Formula, Space group, Case, Theory, Result, experiment
YZrP2, P4/mmm, -, r²SCAN, energy above hull 67 meV/atom; cohesive energy 5.79 eV/atom; states at Fermi level 0.32 per eV per atom; unenhanced Sommerfeld coefficient 3.04 mJ/(mol K²); density 4.92 g/cm³, -
La2Rh3Ge5, Ibam, -, r²SCAN, energy above hull 0.0 meV/atom; cohesive energy 5.25 eV/atom; states at Fermi level 0.46 per eV per atom; unenhanced Sommerfeld coefficient 10.8 mJ/(mol K²); density 8.36 g/cm³, "Sommerfeld coefficient 20 mJ/(mol K²) (roughly, by relaxation calorimetry, on a polycrystal)"
VRh, P4/mmm, -, PBEsol, lowest optical phonon at the zone centre (negative if imaginary) 178.3 cm⁻¹; mean linear thermal expansion coefficient at 300 K 8.861 10⁻⁶/K; mean Grüneisen parameter at 300 K 2.273; heat capacity at constant pressure at 300 K 49.06 J/(mol K); entropy at 298.15 K 64.56 J/(mol K), -
γ-MoC, -, -, PBEsol+DMFT, electronic heat capacity coefficient γ 1.032 mJ/(mol K²), "MoC (phase not stated): Sommerfeld coefficient 4.4 mJ/(mol K²) (nearly stoichiometric, composition closest to 1:1)"
BaMg2LaFe, P4/mmm, ordered Pmmm structure, PBEsol+DMFT, electronic heat capacity coefficient γ 13.345 mJ/(mol K²), -
Mg2VSbO6, R3, -, r²SCAN, isochoric heat capacity (50 K) 11 J/(mol K); isochoric heat capacity (100 K) 53 J/(mol K); isochoric heat capacity (200 K) 137 J/(mol K); isochoric heat capacity (298 K) 184 J/(mol K); isochoric heat capacity (600 K) 229 J/(mol K); isochoric heat capacity (1000 K) 242 J/(mol K), -
SrCu3Si, Imma, -, r²SCAN, energy above hull 63 meV/atom; cohesive energy 3.82 eV/atom; states at Fermi level 0.32 per eV per atom; unenhanced Sommerfeld coefficient 3.75 mJ/(mol K²); density 5.65 g/cm³, -
Ba2BiMgSe5, Cmc21, -, r²SCAN+rVV10, energy above hull 91 meV/atom; cohesive energy 3.94 eV/atom; states at Fermi level 0.59 per eV per atom; unenhanced Sommerfeld coefficient 12.51 mJ/(mol K²); density 5.62 g/cm³; formation energy with spin-orbit coupling -1.426 eV/atom, -